Calculated properties

- Li2AlGaI8 [C2], -1.5% uniaxial strain along [001]: r2SCAN atomic volume 41.0 Å3/atom
- rock-salt SrS [Fm-3m]: MACE-MPA-0 (a learned potential that was trained on PBE), at its own relaxed structure and not DFT's atomic volume 27.8 Å3/atom; vs measured: volume 27.27 Å³/atom (diffraction)
- Pb₂GeHgTe₄ [Cmmm, No. 65]: PET-OMat-S (machine-learned potential) atomic volume 32.2 Å3/atom
- stannite Cu₂MnSnSe₄, (001)-plane biaxial strain: +2%: PBEsol atomic volume 23.1 Å3/atom
- ZrIrCoAl [F-43m, No. 216], (001)-plane biaxial strain: +2.4%: r2SCAN atomic volume 15.5 Å3/atom
- AuSn₅Ge [R-3m, No. 166]: r2SCAN atomic volume 29.8 Å3/atom
- YAm₂TaO₆ [P2₁/c, No. 14]: r2SCAN atomic volume 14.0 Å3/atom
- YZrZn6 [P-6m2]: r2SCAN atomic volume 17.0 Å3/atom
- Rb₂YNpS₄ [P2/m, No. 10]: r2SCAN+rVV10 atomic volume 27.8 Å3/atom
- CsNO₃ [R3m, No. 160]: HSEsol atomic volume 20.5 Å3/atom; vs measured: CsNO3 (P31): volume 18.00 Å³/atom (diffraction)
- Sc(TeO₃)F [P2₁/m, No. 11]: r2SCAN atomic volume 15.1 Å3/atom; vs measured: Sc(TeO3)F (Pnna): volume 14.60 Å³/atom (293 K, diffraction)
- SrAu₄P₂ [R-3m, No. 166]: rVV10 atomic volume 21.0 Å3/atom
- Ho3AsS2 [Immm]: r2SCAN atomic volume 21.7 Å3/atom
- CdSb₂ [P2₁/c, No. 14]: r2SCAN+rVV10 atomic volume 35.3 Å3/atom
- FrLiAmO₃ [Cmcm, No. 63]: r2SCAN atomic volume 17.7 Å3/atom
- Ca₂TiMoO₆ [P-1, No. 2]: r2SCAN+U atomic volume 11.6 Å3/atom
- spiroffite-type Co₂Te₃O₈: r2SCAN+U atomic volume 14.7 Å3/atom
- K₃Eu(PO₄)₂ [P2₁/m, No. 11]: r2SCAN atomic volume 14.2 Å3/atom; vs measured: volume 14.08 Å³/atom (diffraction)
- KNa₂TlI₄ [P2/m, No. 10]: r2SCAN+rVV10 atomic volume 37.5 Å3/atom
- Pb₃MgNb₂O₉ [Cm, No. 8]: r2SCAN atomic volume 13.5 Å3/atom
- Rb₃TlV₂O₈ [P-3m1, No. 164]: r2SCAN atomic volume 17.1 Å3/atom
- L12 TaRh₃ [Pm-3m, No. 221]: vdW-DF-cx atomic volume 14.3 Å3/atom; vs measured: volume 14.38 Å³/atom (diffraction)
- Ta₃Ag [Cmmm, No. 65], P = 8 GPa: LDA atomic volume 16.3 Å3/atom
- MnCu₃ [Pm-3m, No. 221]: r2SCAN atomic volume 12.4 Å3/atom